Simulation summary

CaPdF6 (space group R-3); r²SCAN+rVV10; shear modulus G 16 GPa; modulus of elasticity 42 GPa
UB2 (space group P6/mmm); DFT (r2SCAN); calculated E_gap 0.00 eV [experiment: band gap 0 eV (a metal, no gap)]
D022 TiAl3 (space group I4/mmm), -0.8% uniaxial strain along [001]; DFT (r2SCAN) (remark: without LO-TO splitting); top zone-centre optical mode 359 cm⁻¹
Sr2MgWO6 (space group I4/m), -3% biaxial strain in the (001) plane, other dimensions held; DFT (PBE); calculated E_gap 3.13 eV [experiment: unstrained Sr2MgWO6 (I4/m): optical gap 3.6 eV (at room temperature, from the onset of optical absorption)]
iron(III) arsenate (space group Cmcm); r²SCANh; calculated minimum direct energy gap 2.98 eV; mass density 4.66 g/cm³ [experiment: FeAsO4 (monoclinic, P21/c): density 4.32 g/cm³ (single crystal, specific gravity)]
wurtzite cadmium(II) selenide (space group P63mc); DFT (PBEsol); K0 52 GPa [experiment: bulk modulus 53 GPa (wurtzite)]
Ca2LaLuO5 (space group R3m); DFT (r2SCAN); cell volume per atom 14.5 A^3/atom
anatase-type tin(IV) oxide; DFT (PBEsol); lattice parameter along the a axis 4.020 Å; c 10.28 Å
BaAg2S2 (space group P-3m1), gap: HSE06, wavelength: 589, thickness: 500; an independent-particle absorption spectrum (r²SCAN, shifted to HSE06's gap); calculated absorption onset offset E_onset − Eg 0.05 eV; index of refraction n for 589 nm light 2.76; birefringence Δn at 589 nm 0.017
Ta3Mn3C (space group P4mm); DFT (r2SCAN); net magnetic moment μ 0.38 μB/atom
AcPdGe (space group P-6m2); DFT (r2SCAN); net magnetic moment μ 0.00 μB/atom
L12 ScPt3, ε_[001] = +1.5%, uniaxial; RPBE; calculated E_gap 0.00 eV